Experimentally, Mg0.5Zn0.5O (alloy, P63mc) has a band gap of 4.5 eV (film).
Q: What does hybrid DFT (HSE06) give for tetragonal ordered Mg₀.₅Zn₀.₅O (I4₁/amd)?
A: The theoretical least direct gap is 4.89 eV.

Q: What does DFT (r2SCAN) give for hexagonal potassium vanadium bismuth telluride K₆VBiTe₃ (P6₃mc)?
A: The theoretical least direct gap is 0.76 eV.

Measurements on KBiS2 (alloy, Fm-3m) find a band gap of 1.23 eV (diffuse reflectance).
Q: What does hybrid DFT (HSE06) give for α-NaFeO2-type potassium bismuth sulfide?
A: The theoretical least direct gap is 2.46 eV.

Experiment gives CdGa2O4 (Fd-3m) a band gap of 3.5 eV (powder, diffuse reflectance).
Q: What does hybrid DFT (HSE06) give for spinel CdGa2O4 (Fd-3m)?
A: The theoretical least direct gap is 3.50 eV.

Q: What does hybrid DFT (HSE06) give for monoclinic barium erbium oxide Ba₃Er₂O₆ (C2/m) (remark: 4f levels left out)?
A: The theoretical least direct gap is 4.32 eV.

Q: What does DFT (r2SCAN) give for tetragonal lanthanum magnesium aluminum sulfide La₂MgAl₂S₇ (P4̄2₁m)?
A: The theoretical least direct gap is 3.17 eV.

Q: What does r²SCAN+U give for orthorhombic iron(III) antimonate (FeSbO₄) (Cmmm)?
A: The theoretical least direct gap is 2.33 eV.

Task: estimate the hybrid DFT (HSE06) result for orthorhombic K₂AgBi intermetallic (Cmcm).
Answer: theoretical least direct gap 1.56 eV

As measured, LiNbO3 (R3c) has a smallest direct gap of 4.3 eV (single crystal, 298 K, direct transition).
Task: estimate the hybrid DFT (HSE06) result for tetragonal LN (LiNbO₃) (P4₂/mnm).
Answer: theoretical least direct gap 3.80 eV

Q: What does DFT (r2SCAN) give for monoclinic sodium lutetium oxide NaLu₃O₅ (C2/m)?
A: The theoretical least direct gap is 4.14 eV.

Q: What does hybrid DFT (HSE06) give for Hg4AsCl4 (C2/m)?
A: The theoretical least direct gap is 0.95 eV.

Task: estimate the hybrid DFT (HSE06) result for triclinic Br₅CaClGa₂ (P1).
Answer: theoretical least direct gap 4.28 eV

Q: What does DFT (r2SCAN) give for nitratine (sodium nitrate)?
A: The theoretical least direct gap is 3.94 eV.

Q: What does hybrid DFT (HSE06) give for tetragonal rubidium sodium indium telluride RbNaIn₂Te₄ (I422)?
A: The theoretical least direct gap is 1.87 eV.

Q: What does hybrid DFT (HSE06) give for tetragonal Cs₂F₂I₂Pb (I4/mmm)?
A: The theoretical least direct gap is 3.84 eV.

Q: What does hybrid DFT (HSE06) give for orthorhombic N₂Sr₃Te (Pnma)?
A: The theoretical least direct gap is 0.56 eV and the density is 4.66 g/cm³.

Q: What does r²SCAN+U give for CoMnO2 (Pna21)?
A: The theoretical least direct gap is 0.68 eV.

Q: What does hybrid DFT (HSE06) give for trigonal Br₂MgPtTe₂ (P3m1)?
A: The theoretical least direct gap is 1.65 eV.

Q: What does hybrid DFT (HSE06) give for monoclinic scandium oxyfluoride?
A: The theoretical least direct gap is 6.53 eV.

Task: estimate the hybrid DFT (HSE06) result for SrGaSiH (P3m1).
Answer: theoretical least direct gap 1.72 eV

Q: What does hybrid DFT (HSE06) give for cubic double perovskite barium zinc tungstate?
A: The theoretical least direct gap is 4.56 eV and the theoretical band gap with spin-orbit coupling is 4.46 eV.

Task: estimate the hybrid DFT (HSE06) result for triclinic In₅Sb₃SnTe (P1).
Answer: theoretical least direct gap 0.32 eV

Q: What does DFT (r2SCAN) give for orthorhombic sodium copper trifluoride (NaCuF₃) (Pbam)?
A: The theoretical least direct gap is 1.37 eV.

Task: estimate the hybrid DFT (HSE06) result for monoclinic BO₃Sb (Pc).
Answer: theoretical least direct gap 4.73 eV